Computed values

crystal & space group & system & observed & functional & remark & result \\
\hline
CuY2O2 & I4/mmm & on the lattice of Y2AuO2 & - & r2SCAN+D3(BJ) & - & density of states N(E) averaged over approximately EF ± 0.2 eV 0.195 states/eV per atom \\
pyrophanite (TiMnO3) & R-3 & - & ordered moment = 4.529 μB (for Mn, 5 K, neutron powder diffraction) & HSE06 & - & computed direct band gap 3.771 eV; largest on-site spin moment 4.359 Bohr magnetons \\
Ti9Si2C8 & P-3m1 & - & - & r2SCAN, harmonic & - & lowest zone-center optical phonon frequency from r2SCAN (imaginary modes shown as negative) 65 cm⁻¹; maximum Γ-point phonon frequency ω_max (r²SCAN, no non-analytic term correction) 737 cm⁻¹; minimum r2SCAN phonon frequency at cell-doubling zone-boundary points (negative if imaginary) 33 cm⁻¹; phonon ω_min (r2SCAN, negative if imaginary, else 0) 0 cm⁻¹; upper limit of the r2SCAN phonon spectrum 740 cm⁻¹; ⟨ωph⟩ (r2SCAN) 420 cm⁻¹ \\
VGaBeO4 & Cmcm & - & - & r2SCAN+U & - & density-of-states mass of conduction electrons 8.1 m0; effective density of states for electrons at T = 300 K 5.8e+20 cm^-3; spacing of the two lowest conduction bands in the spin channel of the CBM 0.00 eV; effective mass (holes) 5.2 m0; density-of-states mass md* for holes 8.1 m0; effective density of states at the valence band edge at 300 K 5.8e+20 cm^-3 \\
NbTiLa2Ge2 & P-4m2 & +2% biaxial strain in the (001) plane & - & HISS & without LO-TO splitting & highest optical phonon frequency at Γ 250 cm⁻¹ \\
Ti2Zr2Sc & P4/mbm & - & - & r2SCAN & - & principal component of the electric field gradient at the scandium site 2.63 ×10²¹ V/m²; scandium electric field gradient (EFG) asymmetry parameter 0.00; absolute value of eQV_zz/h at the scandium nucleus 14.0 MHz; highest-frequency Sc NQR line 3.00 MHz; principal component of the electric field gradient at the zirconium site -4.52 ×10²¹ V/m²; zirconium electric field gradient (EFG) asymmetry parameter 0.37 \\
Ir(111)/B-terminated MoB2(0001) (rhombohedral MoB2 type) stack & - & - & - & r2SCAN+rVV10 & - & work of separation W_sep 4.09 J/m2; effective work of adhesion min(W_sep, 2γ_metal) 4.09 J/m2; wetting angle 66 °; equilibrium interfacial distance d0 1.84 Å \\
La4Bi2S9 & Pnma & (201) surface, ending in LaS over S and La & - & r2SCAN+rVV10 & - & outward displacement of the outermost S atoms relative to the slab centre -0.09 Å; outward displacement of the outermost La atoms relative to the slab centre -0.49 Å \\
I4_1/a CaZnF4(101) grown on Pnma CuSbS2(001) & - & - & - & r2SCAN+rVV10 with HSE06 band edges & - & band offset VBM(CaZnF4) − VBM(CuSbS2) -4.33 eV; band offset CBM(CaZnF4) − CBM(CuSbS2) 1.85 eV \\
ScNi2Ga contact on N-terminated diamond(111) & - & - & - & r2SCAN with HSE06 band edges & this method failed its lab check & electron Schottky barrier 0.51 eV; hole Schottky barrier 4.79 eV \\
Ni4Na3K3O8 & P1 & - & - & r2SCAN+U & - & ρ 3.36 g cm⁻³ \\
Zn5Se4S & R3m & at 300 K & - & r2SCAN & - & phonon frequency below which 50% of the heat is carried 41 cm⁻¹; phonon frequency below which 90% of the heat is carried 89 cm⁻¹ \\
Y2Ca & Cmcm & - & - & r2SCAN & - & principal component of the electric field gradient at the calcium site -1.16 ×10²¹ V/m²; calcium electric field gradient (EFG) asymmetry parameter 0.45; absolute value of eQV_zz/h at the calcium nucleus 1.15 MHz; highest-frequency Ca NQR line 0.241 MHz \\
P4/nmm WO3(001) grown on I-42m Cu2HgGeS4(001) & - & - & - & r2SCAN+rVV10 with HSE06 band edges & - & band offset VBM(WO3) − VBM(Cu2HgGeS4) -2.22 eV; band offset CBM(WO3) − CBM(Cu2HgGeS4) -1.64 eV \\
Ir2Ta5Ti & P-4m2 & - & - & r2SCAN & - & interband contribution to ε2 at 3 eV 17; interband contribution to ε2 at 5 eV 10 \\
chalcopyrite AlAgS2 & I-42d & point defect Cl_S & - & r2SCAN with HSE06 band edges & - & E_ZPL (hole capture, initial charge 0) 2.99 eV; structural relaxation energy after a defect of charge 0 captures a hole 0.87 eV; average vibrational quantum for hole capture by a center of charge 0 22 meV; lower-bound Huang-Rhys factor for capture of a hole by the defect with charge 0 39.3; classical activation barrier to radiationless hole capture at a centre of charge 0 1.28 eV; peak emission energy Eem for hole capture at charge 0 (if radiative) 2.12 eV \\
Ni4Ag3YO12 & Im-3 & - & - & r2SCAN+U & - & interband contribution to ε2 at 0.5 eV 16; interband contribution to ε2 at 0.75 eV 16; interband contribution to ε2 at 1 eV 8.3; interband contribution to ε2 at 1.25 eV 7.3; interband contribution to ε2 at 1.5 eV 7.6; interband contribution to ε2 at 2 eV 6.7 \\
IrY6As2 & P-62m & - & - & r2SCAN+rVV10 & - & volume magnetization μ0M 0.18 T; Fermi-level spin polarization 34 % \\
YbCd4O(BO3)3 & Cm & - & - & r2SCAN & - & energy above the ground-state hull 5 meV/atom; atomisation energy per atom 5.14 eV/atom; ρ 6.39 g cm⁻³; heat of formation with spin-orbit effects included -2.189 eV/atom \\
CuLiCO3 & P2_1/c & point defect Pm_Cu & - & HSE06 & 4f levels left out & (2+/+) double donor level above the valence band 1.21 eV; (2+/+) double donor level below the conduction band 2.35 eV; (+/0) donor level above the valence band 1.23 eV; (+/0) donor level below the conduction band 2.33 eV \\
PuNiYO6 & P-31c & - & - & r2SCAN+U shifted to the HSE06 gap & - & refractive index at 589 nm (E ⊥ c) 2.56; real part of the refractive index for E ∥ c at 589 nm 2.38 \\
La2CaS4 & I-42d & - & - & r2SCAN & - & volume per atom 23.6 Å³/atom \\
I4_1/amd HfSiO4(110) grown on Pmc2_1 AlGaN2(100) [wurtzite (11-20)] & - & - & - & r2SCAN+rVV10 with HSE06 band edges & - & band offset VBM(HfSiO4) − VBM(AlGaN2) -2.51 eV; band offset CBM(HfSiO4) − CBM(AlGaN2) 0.388 eV \\
WNiO4 & P2/c & - & - & r2SCAN+U & - & lowest optical phonon frequency ω_opt(Γ) 99 cm⁻¹ \\